Computed values

- rhombohedral Be2(BO3)F (R-3c, #167): DFT (r2SCAN) highest polar longitudinal frequency 1460 cm-1
- rhombohedral Na2HgMnCl6 (R3, #146), ferromagnetic (10-10) planes stacked antiferromagnetically: DFT (r2SCAN) volume 23.9 Å³/atom
- trigonal LaYPd2Ga2 (P-3m1, #164): DFT (PBEsol) lowest optical phonon at the zone centre (negative if imaginary) 77.37 cm⁻¹
- tetragonal Ce4Y2O11 (P-4m2, #115): r²SCAN shifted to the HSE06 gap refractive index at 589 nm (across c) 2.36, refractive index at 589 nm (along c) 2.32
- monoclinic Ta4Pd3S16 (C2/m, #12): r²SCAN+rVV10 plasma frequency 0.82 eV, rms Fermi velocity 2.20 ×10⁵ m/s, resistivity times mean free path 185 ×10⁻¹⁶ Ω m², lowest plasma frequency 0.29 eV, highest plasma frequency 1.23 eV, resistivity times mean free path along best axis 94.1 ×10⁻¹⁶ Ω m²
- triclinic Hg8Mo3O13 (P-1, #2): r²SCAN, of the electrons alone, at long wavelengths birefringence 0.701, refractive index 2.561
- monoclinic Ba3Ca2Si2N6 (C2/c, #15), vacant Ba site, at (0.06, 0.24, 0.99), Wyckoff 8f: r²SCAN with HSE06 band edges (remark: further charges may be stable) zero phonon line (electron capture at charge -1) 1.87 eV, relaxation energy (electron capture at charge -1) 0.61 eV, mean phonon energy (electron capture at charge -1) 59 meV, lower bound on the Huang Rhys factor (electron capture at charge -1) 10.3, classical barrier to nonradiative capture (electron capture at charge -1) 0.66 eV, emission peak if radiative (electron capture at charge -1) 1.26 eV
- hexagonal Co4Ni3 (P6_3/m, #176), interstitial P: DFT (r2SCAN) binding energy of one added P atom -1.80 eV, volume that one added P atom takes up 19.0 Å³, change of the cell's net moment with one P atom added -0.79 μB
- Y2Zn6Mg (P-3m1): PET-MAD-S 1.6 (machine-learned potential) lowest optical phonon at the zone centre (negative if imaginary) 76.79 cm⁻¹
- cubic Hf2RuRh (Fm-3m, #225): DFT (r2SCAN) energy of formation -0.85 eV/atom
- YAuZn (Pnma): DFT (r2SCAN) colour CIELAB (L*) 79, colour CIELAB (a*) 5, colour CIELAB (b*) 10, colour CIELAB (C*) 11
- tetragonal BaY2ZnS5 (I4/mcm, #140): DFT (r2SCAN) band centre from the valence band top (filled shells, S 3p) -2.45 eV
- V2O3 (Iba2): r²SCAN+U percent change of axes for 1 percent of volume (a) 0.33, percent change of axes for 1 percent of volume (b) 0.32, percent change of axes for 1 percent of volume (c) 0.35
- monoclinic Na2C2O4N8·3H2O (C2, #5): DFT (r2SCAN) mean Bader charge (Na) 0.90 e, mean Bader charge (C) 1.50 e, mean Bader charge (O) -0.87 e, mean Bader charge (N) -0.30 e, mean Bader charge (H) 0.62 e
- trigonal HfNb3C2P2 (P3m1, #156): MACE-MPA-0 (machine-learned potential) energy of formation -0.89 eV/atom
- TiSn9O20 (C2/m), N on O's site, site 4i at 0.06 0 0.25, in the growth that favours it most: r²SCAN with HSE06 band edges (remark: further charges may be stable) formation energy with Fermi level in mid gap 2.83 eV
- monoclinic Na2In3Br2Cl3 (Cm, #8): DFT (PBEsol) bulk modulus 19 GPa
- orthorhombic cesium tetrafluoroantimonate(III) (Pbam, #55), Sb-on-Cs antisite defect: hybrid DFT (HSE06) (remark: From another starting structure this defect rearranged the whole cell, so a lower form exists, its energies are upper limits, and its levels may be wrong) transition level above valence band (-1/-2) 3.94 eV, transition level below conduction band (-1/-2) 1.90 eV, transition level above valence band (-2/-4) 3.95 eV, transition level below conduction band (-2/-4) 1.89 eV
- monoclinic Li2ZrWN4 (Pc, #7): DFT (r2SCAN) calculated band gap 2.11 eV
- K3Na2TcO6 (C2/m): r²SCAN shifted to the HSE06 gap refractive index at long wavelengths 2.13, electronic permittivity 4.53, refractive index at 589 nm 2.32, birefringence at long wavelengths 0.009, birefringence at 589 nm 0.016, Abbe number 6.4
- tetragonal Ti2VMn5Co4Ge4 (P-42m, #111): DFT (r2SCAN) energy of formation -0.23 eV/atom
- monoclinic ordered SrAu3In0.5Ga0.5 (C2/m, #12): DFT (r2SCAN) interband ε2 (0.5 eV) 99, interband ε2 (0.75 eV) 42, interband ε2 (1 eV) 32, interband ε2 (1.25 eV) 31, interband ε2 (1.5 eV) 21, interband ε2 (2 eV) 12
- tetragonal ordered RaBr0.5Cl1.5 (P-4m2, #115): r²SCAN+rVV10 shifted to the HSE06 gap onset of direct absorption at 1 per μm 6.13 eV, calculated onset above band gap 0.11 eV, onset of direct absorption at 10 per μm 6.94 eV, direct absorption at 589 nm 0.00 per μm, efficiency of an ideal solar cell 0.5 μm thick by direct absorption 0.0 %
- tetragonal UPd5Al2 (I4/mmm, #139): DFT (PBEsol) current weighted mean free path at 300 K 16 nm, currents spin polarisation towards the majority -67 %
- Mn3Pt (P63/mmc): DFT (LDA) calculated band gap 0.00 eV; vs observed: Mn3Pt (cubic L1_2, Pm-3m): band gap = 0 eV (metallic, no gap)
- rhombohedral RbAuF6 (R-3, #148): SevenNet-0+D3(BJ) (machine-learned potential) lowest optical phonon at the zone centre (negative if imaginary) 69.01 cm⁻¹
- rhombohedral manganese(III) sulfate (R-3, #148): r²SCAN+U mean Bader charge (Mn) 1.90 e, mean Bader charge (S) 4.10 e, mean Bader charge (O) -1.34 e
- I-42d CuGaS2(110) on Fd-3m Si(110): r²SCAN+rVV10 with HSE06 band edges (remark: not checked against measurements) valence offset (film less substrate) -0.70 eV
- monoclinic SmTiO3Cl (C2/m, #12), negative charge carriers (e⁻): r²SCAN with spin–orbit coupling (remark: The electrons are so heavy that they may hop rather than move in bands, which the calculation assumes) Seebeck coefficient at 900 K (doping 1e+18 per cm³) -804 μV/K, Seebeck coefficient at 900 K (doping 1e+19 per cm³) -606 μV/K, Seebeck coefficient at 900 K (doping 1e+20 per cm³) -407 μV/K, Seebeck coefficient at 900 K (doping 1e+21 per cm³) -206 μV/K
- tetragonal Zn2SnSe4 (I-4, #82), vacant Sn site, in the growth environment that most promotes this defect: r²SCAN+rVV10 with HSE06 band edges (remark: further charges may be stable) formation energy with Fermi level in mid gap 2.54 eV
- tetragonal ThAu2Si2 (I4/mmm, #139): DFT (r2SCAN) shear modulus 51.5 GPa, Young's modulus 137 GPa, Poisson ratio 0.33, density 11.8 g/cm³, hydrostatic bulk modulus 135 GPa, universal anisotropy index 0.71
- orthorhombic La4AgN2 (Cmcm, #63): DFT (r2SCAN) states at the Fermi level per eV per atom of its element (La 5d) 0.82, states at the Fermi level per eV per atom of its element (La 4f) 0.074, states at the Fermi level per eV per atom of its element (Ag 4d) 0.045, states at the Fermi level per eV per atom of its element (N 2p) 0.10